Formula; Symmetry; System; experimental value; Functional; Remark; Result
BiThTe; Immm; -; -; r2SCAN+rVV10; -; calculated VBM–CBM gap 0.0 eV
Ti2Ga3; P4/m; -; -; PBE; -; magnetic moment 0.0 μ_B/atom
cubic titanium carbide; -; strained +3.38% in shear between [110] and [001]; -; PBE; -; calculated VBM–CBM gap 0.0 eV
B1 sodium fluoride; -; -1% uniaxial strain parallel to [110]; unstrained NaF (Fm-3m): volume 12.49 Å³/atom (341 K, diffraction); PBE; -; average volume per atom 13 Å3/atom
Mg5S4F2; P-4m2; -; -; PBE; -; magnetic moment 0.0 μ_B/atom
chalcopyrite lithium gallium telluride; -; under 1 GPa pressure; -; PBEsol; -; "hole effective mass (harmonic mean over directions) 0.328 m_e; Voigt–Reuss–Hill shear modulus 12.34 GPa; aggregate Young's modulus Y (VRH) 33.02 GPa; stiffness matrix element C11 44.83 GPa; stiffness matrix element C12 24.60 GPa"
La2IrAu; Pbcm; -; -; r²SCAN; -; "density 10.62 g/cm³; cohesive energy per atom 5.49 eV atom⁻¹; density of states at the Fermi energy 0.68 per eV per atom"
KCoO2; P4/nmm; -; -; r2SCAN+rVV10; -; "largest site-resolved magnetic moment 2.58 Bohr magnetons; spontaneous magnetization 0.00 T"
NaSrHg2Pb2; P-6m2; -; -; PBE; -; "density 8.47 g/cm³; energy above the convex hull of competing phases 25 meV per atom; cohesive energy per atom 1.81 eV atom⁻¹; density of states at the Fermi energy 0.43 per eV per atom"
AlB2-type vanadium diboride; P6/mmm; under 5 GPa pressure; -; LDA; -; "ab-plane ρ × λ 7.417 10⁻¹⁶ Ω m²; ρ × λ parallel to the c axis 6.194 10⁻¹⁶ Ω m²"
lithium monosilicide (LiSi); I41/a; -; -; r²SCAN; -; "shear modulus of elasticity 41 GPa; E 98 GPa"
TaW3Si8; P4/mmm; -; -; LDA (VWN); -; density of electronic states g(E) within roughly 0.4 eV on either side of the Fermi level 0.226 states/eV per atom
Lu2YPt; Pnma; -; -; r²SCAN; -; average volume per atom 26 Å3/atom
RbO3F; R3m; -; -; GW (G0W0 from PBE); -; calculated direct gap Eg,dir 5.435 eV
ordered Sr0.5Ca0.5AgP; P63/mmc; -; -; HSE06; -; "calculated smallest direct gap 0.61 eV; density 5.03 g/cm³; energy above the convex hull of competing phases 36 meV per atom"
CaLaAlO4; I4mm; Ge substitutional on Al, substitution level 1/5; -; LDA; doubtful: it includes the strain energy of another functional's geometry; energy of substitution 5.5 eV
ZrNi4As2; P42/mnm; -; -; PBE; -; formation enthalpy -0.6 eV atom⁻¹
ScNiSi2; Cmcm; -; -; r²SCAN; -; average volume per atom 15 Å3/atom
EuTh(BO3)2; R-3; -; -; r²SCAN; the magnetic order is undecided; "largest site-resolved magnetic moment 6.76 Bohr magnetons; spontaneous magnetization 0.59 T; FM stabilisation energy against the most favourable competing order 0.0 meV per magnetic atom"
orthorhombic BaNi2P4; -; -; -; r2SCAN, quasi-harmonic to first order; -; "mean linear thermal expansion coefficient at 300 K from r2SCAN 9.8 ×10⁻⁶ K⁻¹; average linear thermal expansion coefficient from 300 to 1000 K calculated with r2SCAN 10.9 ×10⁻⁶ K⁻¹; average Grüneisen parameter at 300 K (r2SCAN) 1.46; thermal pressure coefficient αK_T at 300 K calculated with r²SCAN 3.06 MPa/K"
Li2Mn2GaTe5; C2; -; -; r²SCAN; -; magnetic moment 0.9 μ_B/atom
KY2CuSe4; Cmcm; -; -; r2SCAN+rVV10; -; formation enthalpy -1.8 eV atom⁻¹
GdIrBeH2; P63/mmc; -; -; r²SCAN; -; formation enthalpy -0.6 eV atom⁻¹
Ne2MoS2; P-3m1; -; -; r2SCAN+rVV10; -; average volume per atom 19 Å3/atom